Simulation summary

formula	space group	system	theory	remark	result	lab value
K3AtBr2	P-3m1	-	r2SCAN+rVV10	-	average Bader volume of K 22.5 Å^3; average Bader volume of At 64.3 Å^3; average Bader volume of Br 49.3 Å^3	-
Gd$_{2}$YMg$_{3}$Pd$_{2}$Au	Amm2	-	r²SCAN	-	density of electronic states at ε$_{F}$ 0.72 per eV per atom	-
Rb$_{2}$AuH$_{3}$	C2/c	-	r²SCAN	-	E_above_hull 42 meV per atom; cohesive energy per atom 2.24 eV per atom; density 4.48 g/cm^3; DFT+SOC formation energy -0.254 eV per atom	-
ordered TiGe$_{0.125}$Si$_{0.875}$	P$\bar{1}$	single phosphorus impurity atom	r²SCAN	it replaces Ge; with a chemical potential of 0.0 eV for the replaced atom	heat of solution ΔH$_{sol}$ from the pure element -0.89 eV	-
ZnGeAsP	Cc	Li substitutional on Zn ($\mathrm{Li_{Zn}}$)	r2SCAN with HSE06 band edges	-	(0/-1) CTL above the VBM 0.03 eV; (0/-1) CTL below the CBM 1.58 eV	-
V4Co2C	Fd-3m	-	r²SCAN	-	saturation magnetic polarisation J$_{s}$ 0.56 T; spin polarization P at the Fermi energy 0.0 %	-
MnSn$_{2}$Te$_{3}$	Pnma	-	r2SCAN+rVV10	-	d$_{NN}$(Mn–Te) 2.70 Å; d$_{NN}$(Sn–Te) 2.98 Å	-
SrAl$_{2}$Sb$_{2}$O$_{7}$	R32	-	r²SCAN	signs depend on the cell's orientation	piezoelectric polarisation per unit strain, e$_{11}$ -0.18 C/m2; piezoelectric polarisation per unit strain, e$_{14}$ -0.05 C/m2	-
grattarolaite (Fe3O3(PO4))	R3m	-	r2SCAN+U	-	largest local spin moment inside an integration sphere 3.85 μ_B	ordered moment = 4.14 μB (rhombohedral, for Fe, neutron powder diffraction)
Fe$_{3}$Sn$_{2}$Ge	P6/mmm	-	r²SCAN	-	magnitude of the Ge quadrupole coupling constant 118 MHz; max. NQR freq. (Ge) 19.7 MHz	-
TbPtSb	F-43m	Sb vacancy	r2SCAN with HSE06 band edges	further charges may be stable	ZPL of the conduction-band-to-defect transition (initial charge state +1) 0.63 eV; structural relaxation energy after a defect of charge +1 captures an electron 0.05 eV; photoluminescence peak energy for radiative recombination of a conduction-band electron with the defect in charge state +1 0.58 eV; emission FWHM at 300 K for electron capture in charge state +1 0.12 eV	-
Cr$_{3}$Ir	Pm$\bar{3}$n	biaxially strained by +1.5% in the (001) plane	LDA	-	electronic DOS in a window of about ±0.2 eV centered on the Fermi energy 1.530 states/eV per atom	-
Ti$_{2}$Cu$_{3}$Al	P6$_{3}$/mmc	-	r²SCAN	-	EFG V$_{zz}$ (Ti) 0.17 ×10²¹ V/m²; EFG asymmetry parameter η at the Ti site 0.00; magnitude of the Ti quadrupole coupling constant 1.03 MHz; max. NQR freq. (Ti) 0.221 MHz; EFG V$_{zz}$ (Cu) 0.89 ×10²¹ V/m²; EFG asymmetry parameter η at the Cu site 0.43	-
La$_{3}$YTe$_{6}$	P2$_{1}$/c	-	r2SCAN+rVV10	-	average Bader volume of La 23.9 Å^3; average Bader volume of Y 16.0 Å^3; average Bader volume of Te 45.0 Å^3	-
elemental fluorine	P6$_{3}$/m	pressurized to 2 GPa	LDA	-	volume 10.6 Å^3/atom	-
RbGaAsH	P6$_{3}$mc	-	LDA	doubtful: it includes the strain energy of another functional's geometry	formation energy -0.42 eV per atom	-